LaNi3Mn2 (P6/mmm, for Mn, 30 K) | measured | ordered moment 2.45 μB
HoTiSi (P4/nmm, powder, for Ho, 2 K) | measured | ordered moment 9.4 μB
NdTiGe (P4/nmm, powder, for Nd, 2 K) | measured | ordered moment 2.6 μB
GdB6 (Pm-3m, by neutron diffraction, for Gd) | measured | ordered moment 6.9 μB